Calculated properties

Crystal, Space group, Case, expt., Functional, Result
In2Pt, Fm-3m, NSP calculation, In2Pt (Fm-3m): volume = 21.48 Å³/atom (diffraction), DFT (r2SCAN), atomic volume 21.9 Å3/atom
C6H6F8O6, C2/c, external pressure of 4 GPa, "C6H6F8O6 (C2/c) at ambient pressure: volume = 11.06 Å³/atom (293 K, diffraction)", r2SCAN+D3(BJ), atomic volume 8.6 Å3/atom
Sm2(CN2)3, C2/m, -, -, DFT (r2SCAN), stiffness matrix element C11 144 GPa; stiffness matrix element C12 57.2 GPa; stiffness matrix element C13 76.0 GPa; stiffness matrix element C22 129 GPa; stiffness matrix element C23 72.5 GPa; stiffness matrix element C33 360 GPa
Au2InSb, P-6m2, -, -, DFT (LDA), density of states N(E) averaged over approximately EF ± 0.2 eV 0.350 states/eV per atom; ⟨vF⟩ 9.506 10⁵ m/s
FeV(PO4)2, P1, -, -, r2SCAN+U, average QTAIM atomic volume of Fe 7.6 Å3; average QTAIM atomic volume of V 8.6 Å3; average QTAIM atomic volume of P 2.8 Å3; average QTAIM atomic volume of O 14.9 Å3
R-3 CrGeTe3(0001) on P-3m1 La2O3(0001), -, -, -, r2SCAN+rVV10, work of interfacial separation 0.43 J/m2; shortest nearest-neighbor distance across the interface 3.36 Å; interface dipole potential step ΔV -0.10 eV
ordered MgTa0.75Nb0.25N2, R-3m, -, -, DFT (r2SCAN), principal EFG component Vzz at the Ta site -7.35 ×10²¹ V/m²; Ta quadrupolar asymmetry parameter ηQ 0.06; abs(CQ) for Ta 563 MHz; Ta NQR frequency ν_NQR (highest line) 121 MHz; principal EFG component Vzz at the Nb site -2.73 ×10²¹ V/m²; Nb quadrupolar asymmetry parameter ηQ 0.00
NiLa2Si, P21/m, -, -, DFT (r2SCAN), modulus of rigidity 14.7 GPa; elastic modulus 40.1 GPa; Poisson ratio 0.36; D_calc 6.03 g/cc; inverse volume compressibility 47.4 GPa; A^U 2.5
NaGe3SbTe5, Cm, -, -, r2SCAN+rVV10, atomic volume 28.6 Å3/atom
triclinic Bi2Rh, -, -, -, r2SCAN+rVV10, volume-specific absorption cross-section σ_abs/V of a small sphere in H₂O (400–700 nm) 12 μm²/μm³; volume-specific absorption cross-section σ_abs/V of a small sphere in H₂O (700–1350 nm) 4.2 μm²/μm³
ordered Ti3Sn0.5Ge0.5N, C2/m, 2:2 superlattice, -, DFT (r2SCAN), E_form -1.16 eV per atom
CaPt2AlGe, P4/nmm, -, -, DFT (r2SCAN), resistivity–mean free path product along the worst axis 20.9 ×10⁻¹⁶ Ω m²